Ag3TaSeTe3 in R3m was studied in revM11, where its theoretical minimum direct band gap equals 4.691 eV.

Within HSE06, CdZnSn2SbP3 in P1, triclinic (at a pressure of 8 GPa) is found to have a theoretical minimum direct band gap of 1.252 eV.

Within HSE06, pyrochlore Bi2Sn2O7 in Fd-3m, cubic (+2% uniaxial deformation along [110]) is found to have a theoretical minimum direct band gap of 4.149 eV and a median energy of optical transitions of 7.343 eV.

In5AlAs2Sb4 in P3m1, trigonal was studied in B3PW91, where its theoretical minimum direct band gap equals 0.429 eV.

SrMgTl2Cl6 in R-3 was studied in r2SCAN+rVV10+SOC, where its theoretical minimum direct band gap equals 4.302 eV.

C23H25NO4 in P-1, triclinic was studied in HSE06+D3(BJ) (remark: doubtful: the cell isn't fully relaxed), where its theoretical minimum direct band gap equals 2.629 eV.

β-TeO2 was studied in r2SCAN+D4, where its theoretical minimum direct band gap equals 2.709 eV. When it is measured, the optical gap is 3.7 eV (optical absorption).

NbOBr3 in Aem2 was studied in DD-RSH-CAM, where its theoretical minimum direct band gap equals 4.086 eV.

Within DD-r2SCANH, Zn4SSe3 in Amm2, orthorhombic (-1.5% uniaxial deformation along [010]) is found to have a theoretical minimum direct band gap of 2.799 eV.

PbMg3SeTe3 in P3m1, trigonal was studied in HSE06, where its theoretical minimum direct band gap equals 2.358 eV.

C8H4N2Se2 in P21/c, monoclinic (at a pressure of 1.5 GPa) was studied in r2SCAN+D3(BJ)-ATM, where its theoretical minimum direct band gap equals 2.845 eV.

Within HSE06, the (10-10) surface of CsIBr2 in R-3m (3.7 Å film) (remark: doubtful: a label or description may not fit the structure that was computed) is found to have a theoretical minimum direct band gap of 3.696 eV.

Within WC, Ag2SbOF5 in Imm2 is found to have a theoretical minimum direct band gap of 1.399 eV.

La3SeO3 in R-3 was studied in HSE06, where its theoretical minimum direct band gap equals 0.966 eV.

YAlN2 in P3m1, trigonal was studied in DD-RSH-CAM, where its theoretical minimum direct band gap equals 3.870 eV.

BeZnSeTe in Pmm2, orthorhombic (+1.2% uniaxial deformation along [001]) was studied in HSE06, where its theoretical minimum direct band gap equals 2.314 eV.

Within LDA, Pb2Zn2SSe3 in R3m, rhombohedral (remark: doubtful: the gap is so narrow that the bands may be crossed or inverted) is found to have a theoretical minimum direct band gap of 0.975 eV.

Pb2SrCaS4 in P2/m, monoclinic was studied in HSE12, where its theoretical minimum direct band gap equals 2.634 eV.

h-BN in P63/mmc (-3.6% uniaxial strain along [1-100]) was studied in HSE06@PBE, where its theoretical minimum direct band gap equals 4.902 eV. In the lab, BN (hexagonal (h-BN), P63/mmc) shows a smallest direct gap of 6.4 eV (film, 300 K, photocurrent spectroscopy).

Within HSE06, Al2WO6 in P-31m, trigonal (ε_biax = -2.4% in the (0001) plane) is found to have a theoretical minimum direct band gap of 4.435 eV.

Within revPBE0, Na2La4Ta2S11O in P1, triclinic is found to have a theoretical minimum direct band gap of 3.154 eV.

InGaWO6 in P-421m, tetragonal was studied in HISS+SOC, where its theoretical minimum direct band gap equals 3.814 eV.

MgInAlO4 in Imma, orthorhombic was studied in DD-r2SCANH, where its theoretical minimum direct band gap equals 5.991 eV.

SrZn2O3 in Immm, orthorhombic (ε_biax = -3% in the (001) plane) was studied in MS1, where its theoretical minimum direct band gap equals 2.233 eV.